DFT results

| crystal | symmetry | theory | remark | result | experiment |
|---|---|---|---|---|---|
| tetragonal Rb2RhH5 | P4_2nm | DFT-HSE06 | - | calculated min. direct gap 3.18 eV | - |
| Fe7O9F3 | P1 | r2SCAN+U | - | calculated min. direct gap 2.54 eV | - |
| BaSrO2 | Pmmn | DFT-r2SCAN | - | calculated min. direct gap 2.67 eV | - |
| monoclinic CaFeVO5 | C2/c | r2SCAN+U | - | calculated min. direct gap 2.13 eV | - |
| monoclinic mercury telluride | C2/c | DFT-HSE06 | - | calculated min. direct gap 1.43 eV | HgTe (F-43m): band gap 0.0 eV (300 K) |
| orthorhombic PbPtO2 | Imma | DFT-HSE06 | - | calculated min. direct gap 1.05 eV; crystallographic density Dx 11.72 g/cc | - |
| NaAgIn2Se4 | I-4 | DFT-HSE06 | - | calculated min. direct gap 1.64 eV | - |
| orthorhombic potassium trisulfide | Cmc2_1 | DFT-HSE06 | - | calculated min. direct gap 2.42 eV | - |
| orthorhombic GaTeBr | Pnma | DFT-HSE06 | - | calculated min. direct gap 3.02 eV | - |
| Al2O2ClF | P21 | r2SCAN+rVV10 | - | calculated min. direct gap 5.23 eV | - |
| tetragonal WSI4 | I4 | DFT-HSE06 | - | calculated min. direct gap 1.35 eV | - |
| hexagonal CaYSi4N7 | P6_3 | DFT-r2SCAN | - | calculated min. direct gap 3.97 eV | - |
| tetragonal Cs2ZrSCl4 | P4mm | DFT-HSE06 | - | calculated min. direct gap 3.47 eV | - |
| orthorhombic La4O4Se3 | Amm2 | DFT-HSE06 | - | calculated min. direct gap 2.27 eV | band gap 1.9 eV (powder, diffuse reflectance) |
| orthorhombic Bi2MoO6 | Fmm2 | DFT-HSE06 | - | calculated min. direct gap 3.55 eV | - |
| cubic Cs2TlSbCl6 | Fm-3m | DFT-HSE06 | - | calculated min. direct gap 2.25 eV; crystallographic density Dx 3.59 g/cc; E_hull (compound itself excluded from the hull) 14 meV/atom | - |
| hexagonal Ac3AgSnS7 | P6_3 | DFT-HSE06 | - | calculated min. direct gap 3.29 eV; crystallographic density Dx 6.10 g/cc; E_hull (compound itself excluded from the hull) -51 meV/atom | - |
| monoclinic CsCu3Se2 | C2/c | DFT-HSE06 | - | calculated min. direct gap 3.17 eV; crystallographic density Dx 4.08 g/cc; E_hull (compound itself excluded from the hull) 38 meV/atom | - |
| hexagonal SrGa2P2 | P6_3/mmc | DFT-HSE06 | - | calculated min. direct gap 1.16 eV | - |
| tetragonal Ba3Tm2S6 | I4/mmm | DFT-HSE06 | 4f levels left out | calculated min. direct gap 2.46 eV | - |
| tetragonal K2OsTaO6 | P4/mmm | DFT-r2SCAN | - | calculated min. direct gap 1.17 eV | - |
| orthorhombic CaPbCu2Te3 | Pnma | r2SCAN+rVV10 | - | calculated min. direct gap 1.37 eV | - |
| rhombohedral Ba4N2IBr | R-3m | DFT-HSE06 | - | calculated min. direct gap 1.91 eV | - |
| tetragonal Li6NCl3 | I4/m | DFT-HSE06 | - | calculated min. direct gap 3.90 eV | - |
| orthorhombic indium oxybromide | Pmmn | DFT-HSE06 | - | calculated min. direct gap 3.37 eV | - |
| orthorhombic barium metaniobate | Amm2 | DFT-HSE06 | - | calculated min. direct gap 3.97 eV | BaNb2O6 (C2221): band gap 3.77 eV (powder, diffuse reflectance) |
| SrAu2O4 | I41/a | DFT-HSE06 | - | calculated min. direct gap 3.27 eV | - |
| orthorhombic K2PdP2 | Cmcm | DFT-HSE06 | - | calculated min. direct gap 1.89 eV | - |
| Ag2CdSiPo4 | I-4 | DFT-HSE06 | - | calculated min. direct gap 0.11 eV | - |
| trigonal potassium hexafluoroplatinate(IV) | P-3m1 | DFT-HSE06 | - | calculated min. direct gap 4.88 eV | - |
| cubic lithium zinc antimonide | - | DFT-HSE06 | - | calculated min. direct gap 1.69 eV; calculated Eg (with SOC) 0.94 eV | - |
| monoclinic Cs2AcBr5 | C2/c | DFT-HSE06 | - | calculated min. direct gap 5.35 eV | - |